Computed values

With r2SCAN, we obtain for YRh₄Ga₆ (space group P6̄m2) a bulk elastic modulus of 148 GPa.

With r2SCAN, we obtain for Ba₂MgF₆ (space group P3̄m1) a bulk elastic modulus of 79 GPa.

Calculations on Ge₃N₂O₃ (space group Cmcm) with HSE06 yield a bulk elastic modulus of 180 GPa.

Calculations on K₄P₂O₆·4H₂O (space group P2₁/c) with r²SCAN+rVV10 yield a bulk elastic modulus of 30 GPa.

Calculations on SrMg2In4 (space group I4/mmm) with r2SCAN yield a bulk elastic modulus of 42 GPa.

Calculations on rhombohedral BiAlO₃ with r2SCAN yield a bulk elastic modulus of 133 GPa.

With r²SCAN+rVV10, we obtain for CaGe₂O₅ (space group P1̄) a bulk elastic modulus of 143 GPa.

Calculations on Cu₂TiSn (space group P4/mmm) with r2SCAN yield a bulk elastic modulus of 124 GPa.

With r2SCAN, we obtain for ZnGa₃Al₁₂ (space group P4/mmm) a bulk elastic modulus of 84 GPa.

With r2SCAN, we obtain for beta-anhydrous magnesium sulfate a bulk elastic modulus of 38 GPa. Measurements on MgSO4 (Cmcm) find a bulk modulus of 64.11 GPa (neutron powder diffraction to 6.4 GPa at room temperature).

With PET-OMat-S+D3(BJ) (machine-learned potential), we obtain for LiGaGeSeS₃ (space group P1) a bulk elastic modulus of 32 GPa.

Calculations on Ti₅Ga₃ (space group I4/mcm) with r2SCAN yield a bulk elastic modulus of 124 GPa.

With PET-OMAD-S (machine-learned potential), we obtain for HfTa₄CN₃ (space group Cm) a bulk elastic modulus of 281 GPa.

With r²SCAN+rVV10, we obtain for Li₇CuGa₈S₁₆ (space group P4̄) a bulk elastic modulus of 55 GPa.

With r2SCAN, we obtain for LaNi₅B₂ (space group Immm) a bulk elastic modulus of 167 GPa.

Calculations on Ho₂CuGe₄O₁₂ (space group P1̄) with r2SCAN yield a bulk elastic modulus of 103 GPa.

With r2SCAN, we obtain for Ca₃Pd₂P₄ (space group C2/m) a bulk elastic modulus of 85 GPa.

With HSE06, we obtain for Hf₄CO (space group P2/m) a bulk elastic modulus of 173 GPa.

Calculations on ScRuP (space group P6̄2m) with r2SCAN yield a bulk elastic modulus of 186 GPa.

Calculations on RbVO(P₂O₇) (space group P2₁/c) with r2SCAN yield a bulk elastic modulus of 28 GPa.

Calculations on La₃Mg₂Ga₉ (space group Immm) with r2SCAN yield a bulk elastic modulus of 67 GPa.

With PBEsol, we obtain for LaMg₄Ge₃ (space group P4/mmm) a bulk elastic modulus of 60 GPa.

With HSE06, we obtain for half-Heusler TiNiGe (space group F-43m) a bulk elastic modulus of 164 GPa.

With r²SCAN+rVV10, we obtain for YInS₂ (space group R3̄m) a bulk elastic modulus of 49 GPa.